Computed values

| Crystal | Symmetry | Case | Theory | Remark | V/N [Å³/atom] | observed |
|---|---|---|---|---|---|---|
| TaVCrRu | F-43m, #216 | - | DFT-r2SCAN | - | 14.0 | - |
| K2NpSe3 | C2/m, #12 | - | r2SCAN+rVV10 | - | 30.4 | - |
| MgIn2 | I4/mmm, #139 | +4.5% uniaxial strain along [110] | MACE-MPA-0 (machine-learned potential) | - | 25.0 | - |
| Mo2IrRh | P4/mmm | - | optB88-vdW | - | 14.9 | - |
| Li2Cr2O7 | P-1 | - | r2SCAN+rVV10 | - | 12.8 | - |
| Mg2Rh3Bi | P-3m1, #164 | - | DFT-r2SCAN | - | 16.0 | - |
| Pd2InSi | P21/m | - | DFT-r2SCAN | - | 17.1 | - |
| CsFeSb | P4/nmm | - | DFT (LDA) | doubtful: it relaxed to a cell whose proportions differ from the given one's by over 8% | 31.9 | - |
| In6GaP7 | R3m, #160 | - | r2SCAN50 | - | 24.2 | - |
| KAu(SO4)2 | C2/c | - | DFT-r2SCAN | - | 14.1 | volume 13.87 Å³/atom (diffraction) |
| TlBa2TaO6 | I4/m, #87 | - | DFT-r2SCAN | - | 14.9 | - |
| KBaPO4 | Pnma | - | DFT-r2SCAN | - | 15.6 | volume 15.55 Å³/atom (diffraction) |
| YCo4Al8 | I4/mmm, #139 | - | DFT-r2SCAN | - | 14.2 | - |
| Ba2LaBiO6 | C2/m | - | DFT-r2SCAN | - | 17.1 | - |
| chalcopyrite BeSiAs2 | - | - | DFT-HSE06 | - | 18.9 | - |
| Mg2SeBr2 | P-3m1 | - | r2SCAN+rVV10 | - | 24.1 | - |
| HfMn2Hg3 | P4/mmm, #123 | - | DFT-PBEsol | - | 17.9 | - |
| ZrAgCd | P63/mmc, #194 | - | DFT-r2SCAN | - | 20.0 | - |
| VCrPt2 | P4/mmm | - | DFT-PBEsol | doubtful: the run may have ended in a false, metastable or unconverged electronic or spin state | 13.4 | - |
| Rb3CuPd2F9 | C2/m | - | r2SCAN+U | - | 15.2 | - |
| Nb2Se9 | C2/c, #15 | - | r2SCAN+rVV10 | - | 25.9 | - |
| rock-salt cadmium oxide | - | +2.4% biaxial strain in the (001) plane | PET-OMat-S (machine-learned potential) | - | 14.0 | unstrained CdO (Fm-3m): volume 12.95 Å³/atom (diffraction) |
| YMn6Ge6 | P6/mmm, #191 | - | DFT-r2SCAN | - | 14.6 | - |
| NiIr2Ge3 | R-3c, #167 | - | DFT-r2SCAN | - | 15.6 | - |